Calculated properties

Task: estimate the PET-OMAD-S (machine-learned potential) result for trigonal LiNbO3 (at 16 GPa).
Answer: elastic modulus C44 88.26 GPa, Poisson's ratio (Hill) 0.290, isotropic aggregate VP 7.302 km s⁻¹, S-wave velocity of the polycrystalline material 3.968 km s⁻¹ and elastic Debye temperature θD 625.0 K
In the lab, LiNbO3 (R3c) at ambient pressure shows a C44 of 59.84 GPa (296 K, ultrasonic velocities), a longitudinal speed of sound of 6570 m/s, a transverse speed of sound of 3600 m/s (single crystal, quasi-shear wave, about 5 deg from Z axis in Y-Z plane) and a Debye temperature of 572.2 K (298 K, from elastic constants, Hill average from single-crystal elastic constants, ultrasonic pulse). In the lab, LiNbO3 (trigonal, R3c) at ambient pressure shows a Poisson's ratio of 0.258 (single crystal, 293 K, Hill average of single-crystal constants, adiabatic, resonance).

Q: What does WC give for Zr2MoC (P63/mmc)?
A: The calculated E_gap is 0.00 eV.

Q: What does DFT (LDA) give for BAsO4 (I-4) (in the BPO4 lattice) (remark: doubtful)?
A: The hole conductivity effective mass (directional harmonic mean) is 2.239 m_e.

Task: estimate the PBEsol+DMFT at 600 K with a fixed double counting result for LuCo5 (P6/mmm) (double counting: fixed, kelvin: 600).
Answer: relative DMFT spectral weight of the magnetic ions at the poorer gap edge (taken as 0 for no gap or a gap set by a wide band) 0.0 %

Task: estimate the self-consistent phonons (a learned potential corrected by r²SCAN, on DFT's structure as the potential relaxed it when warm) result for BaZn2P2 (I4/mmm) (temperature: 300).
Answer: minimum static SCPH frequency in the supercell at 300 K with a machine-learned potential corrected to r2SCAN 24 cm-1, lowest cell-doubling ω_static (SCPH, 300 K, r2SCAN-corrected MLP) 43 cm-1, lowest static optical phonon frequency at Γ (SCPH, r²SCAN-corrected potential, 300 K) 67 cm-1, static frequency of the softest zone-centre optic mode, when that mode is polar, from SCPH at 300 K using an r²SCAN-corrected interatomic potential 67 cm-1, anharmonicity measure σ at 300 K from SCPH with an r2SCAN-corrected potential 0.27 and vibrational contribution to the free energy at 300 K by SCPH with an interatomic potential corrected to the r2SCAN level -28.6 meV/atom

Q: What does r²SCAN+rVV10 give for CaCo3Cu2As3 (Cmcm)?
A: The highest magnetic moment on any atom is 1.10 μB, the μ_0M_s is 0.00 T and the magnitude of the spin polarisation P at the Fermi energy is 0.0 %.

Q: What does a calculation of effective masses (r²SCAN on HSE06+D3's structure, without spin-orbit coupling) give for MoTeSe (Pnnm)?
A: The effective hole mass mh* along the direction of smallest mass is 0.97 m_e, the hole effective mass in the heaviest direction is 2.10 m_e, the energy separation to the next band at the valence band maximum is 0.33 eV, the minimum energy separation to the next conduction band for states near the CBM is 0.37 eV and the closest approach in energy of the top valence band to the next lower band around the VBM is 0.04 eV.

Q: What does PBEsol on HSE06 bands with spin–orbit coupling give for zinc-blende CdTe (F-43m)?
A: The direction-averaged μe at 300 K is 1282 cm²/(V s) and the μh (300 K, directional average) is 102.0 cm²/(V s).
In the lab, it shows an electron mobility of 1040 cm²/(V s) (single crystal, n-type, grown from CdCl2 solution at 675 C, approximate) and a hole mobility of 100 cm²/(V s) (maximum value).

Q: What does DFT-r2SCAN give for rock-salt HfC (under +4.5% shear between [001] and [110])?
A: The D(E) averaged from about 0.2 eV below to about 0.2 eV above EF is 0.127 states/eV per atom, the intraband plasma frequency ωp (isotropic average) is 3.668 eV, the product of resistivity and electron mean free path, averaged over directions is 27.57 10⁻¹⁶ Ω m², the strain energy per atom is 14.69 meV/atom and the σ_shear is 8.375 GPa.

Task: estimate the HSEsol result for Rb2Al2Se3S (C2/c).
Answer: magnetic moment per atom 0.00 μ_B/atom

Task: estimate the DFT-PBEsol result for TiNbCo2Sn2 (P-4m2).
Answer: theoretical density 8.07 g/cm^3 and DOS at EF 1.72 per eV per atom

Q: What does DFT-r2SCAN give for Sr2CaMgSi2 (Pccm)?
A: The volume is 28.6 A^3/atom.

Task: estimate the DFT-PBE result for HfBe (Cmmm) (remark: doubtful: it includes the strain energy of another functional's geometry).
Answer: alloy formation energy referenced to the P63/mmc phases of beryllium and hafnium -83.85 meV/atom

Q: What does DFT-r2SCAN give for CrP3 (Pnma)?
A: The theoretical density is 3.60 g/cm^3, the ΔE vs. competing phases is 16 meV/atom, the cohesive energy per atom is 3.75 eV atom⁻¹ and the DOS at EF is 0.21 per eV per atom.

Q: What does DFT-PBE give for Ti3InO6 (R3)?
A: The D(E) averaged from about 0.4 eV below to about 0.4 eV above EF is 0.567 states/eV per atom, the spin polarisation near the Fermi level is 65.22 %, the largest atomic spin magnetic moment is 0.713 μB and the Ti2O3–In2O3 mixing energy (R-3c endmembers as reference) is 91.98 meV/atom.

Task: estimate the r²SCANh result for MnVF6 (R-3).
Answer: theoretical density 3.46 g/cm^3